[PBEsol] TaNb2Au6In3 [Cmmm] (remark: without LO-TO splitting): maximum zone-center phonon frequency (no LO-TO splitting) = 191 1/cm
[PET-MAD-S 1.6 (machine-learned potential)] AlP3 [R-3m] (remark: without LO-TO splitting): maximum zone-center phonon frequency (no LO-TO splitting) = 433 1/cm
[r2SCAN] Li4Sr3Si2N6 [C2/m] (remark: without LO-TO splitting): maximum zone-center phonon frequency (no LO-TO splitting) = 850 1/cm
[r²SCAN+U] delafossite CoPdO2 [R-3m] (remark: without LO-TO splitting): maximum zone-center phonon frequency (no LO-TO splitting) = 733 1/cm [measured: highest zone-centre phonon = 730 cm⁻¹ (delafossite, single crystal)]
[r²SCAN+rVV10] h-BN [P63/mmc], +1.5% uniaxial strain along [1-100], other dimensions held (remark: without LO-TO splitting): maximum zone-center phonon frequency (no LO-TO splitting) = 1339 1/cm [measured: unstrained BN (hexagonal, AA' stacking, P63/mmc): highest zone-centre phonon = 1367 cm⁻¹ (infrared spectroscopy)]
[PBEsol] Rb2TaSI5 [I4mm] (remark: without LO-TO splitting): maximum zone-center phonon frequency (no LO-TO splitting) = 472 1/cm
[r2SCAN] AgBS2 [P2_1] (remark: without LO-TO splitting): maximum zone-center phonon frequency (no LO-TO splitting) = 911 1/cm
[r²SCAN+rVV10] Sr4As2O [I4/mmm] (remark: without LO-TO splitting): maximum zone-center phonon frequency (no LO-TO splitting) = 367 1/cm
[r2SCAN] Ba2Sc2(B2O5)(BO3)2 [C2/c] (remark: without LO-TO splitting): maximum zone-center phonon frequency (no LO-TO splitting) = 1438 1/cm
[r²SCAN+U] Sr3FeScO6 [R-3c] (remark: without LO-TO splitting): maximum zone-center phonon frequency (no LO-TO splitting) = 612 1/cm
[r2SCAN] chalcopyrite CuInS2 [I-42d] (remark: without LO-TO splitting): maximum zone-center phonon frequency (no LO-TO splitting) = 320 1/cm [measured: highest zone-centre phonon = 328 cm⁻¹ (infrared spectroscopy)]
[PET-OMAD-S (machine-learned potential)] Hf2PdPt3 [P4mm] (remark: without LO-TO splitting): maximum zone-center phonon frequency (no LO-TO splitting) = 174 1/cm
[r2SCAN] Ba7Sc(BO3)6 [R-3] (remark: without LO-TO splitting): maximum zone-center phonon frequency (no LO-TO splitting) = 1242 1/cm
[LDA+U] Na3VO4 [I-42m] (remark: without LO-TO splitting): maximum zone-center phonon frequency (no LO-TO splitting) = 839 1/cm
[GFN1-xTB (tight binding)] HgPb3Se3Te [R3m], under an applied pressure of 6 GPa (remark: without LO-TO splitting): maximum zone-center phonon frequency (no LO-TO splitting) = 166 1/cm
[r²SCAN+rVV10] Ba2SrCaSe4 [P2/m] (remark: without LO-TO splitting): maximum zone-center phonon frequency (no LO-TO splitting) = 188 1/cm
[PET-OMat-S (machine-learned potential)] YPdP [P6_3/mmc] (remark: without LO-TO splitting): maximum zone-center phonon frequency (no LO-TO splitting) = 303 1/cm
[r²SCAN+D3(BJ)] B2BrI5 [Pm], under an applied pressure of 2 GPa (remark: without LO-TO splitting): maximum zone-center phonon frequency (no LO-TO splitting) = 755 1/cm
[MACE-MPA-0 (machine-learned potential)] Pb5STe4 [Imm2] (remark: without LO-TO splitting): maximum zone-center phonon frequency (no LO-TO splitting) = 194 1/cm
[HSE06] Ca2LaLu [P4mm] (remark: without LO-TO splitting): maximum zone-center phonon frequency (no LO-TO splitting) = 152 1/cm
[PBEsol] Mn4FeNi5 [C2/m] (remark: without LO-TO splitting): maximum zone-center phonon frequency (no LO-TO splitting) = 280 1/cm
[r2SCAN] NbIr [P4/mmm], ε_[100] = -0.5%, uniaxial (remark: without LO-TO splitting): maximum zone-center phonon frequency (no LO-TO splitting) = 206 1/cm
[r2SCAN] CaNb2O(P4O13)(P2O7) [C2/m] (remark: without LO-TO splitting): maximum zone-center phonon frequency (no LO-TO splitting) = 1324 1/cm
[LDA] In3AlS6 [R3] (remark: without LO-TO splitting): maximum zone-center phonon frequency (no LO-TO splitting) = 363 1/cm